* PbMg(CO3)2 (R-3): DFT (r2SCAN) V/N 12 Å³ per atom
* L12 Fe3Ga, +3% uniaxial strain along [001]: PET-OMat-S (machine-learned potential) V/N 12 Å³ per atom [lab value: unstrained Fe3Ga (Pm-3m): volume 12.67 Å³/atom (diffraction)]
* B1 magnesium sulfide: PET-OMat-S (machine-learned potential) V/N 18 Å³ per atom [lab value: volume 17.61 Å³/atom (diffraction)]
* tetragonal Ca2AcCu3O6 (No. 123): r²SCAN+rVV10 V/N 13 Å³ per atom
* rhombohedral ordered In0.5Al0.5N (No. 166): DFT-LDA V/N 10 Å³ per atom
* rhombohedral bismuth selenide (No. 166): PET-OMat-S+D3(BJ) (machine-learned potential) V/N 28 Å³ per atom [lab value: volume 28.38 Å³/atom (diffraction)]
* hexagonal BaBeSi (No. 194): DFT (r2SCAN) V/N 24 Å³ per atom
* CrB-type BaPb: DFT (PBE) V/N 42 Å³ per atom
* monoclinic potassium hexafluorocobaltate(III) (No. 10): r²SCAN+U V/N 17 Å³ per atom
* tetragonal GaBP2 (No. 115): DFT-LDA V/N 15 Å³ per atom
* tetragonal YGaN2 (No. 115), at 7.5 GPa: PET-MAD-S 1.6 (machine-learned potential) V/N 14 Å³ per atom
* LaWO3N (Cc): r²SCAN+rVV10 V/N 14 Å³ per atom
* tetragonal NaAlS2 (No. 122): r²SCAN+rVV10 V/N 22 Å³ per atom
* rhombohedral ordered K0.5Li0.5GaH4 (No. 148): DFT (r2SCAN) V/N 13 Å³ per atom
* cubic Fr2HfCl6 (No. 225): HSEsol V/N 33 Å³ per atom
* monoclinic OsIF5 (No. 12): DFT (r2SCAN) V/N 19 Å³ per atom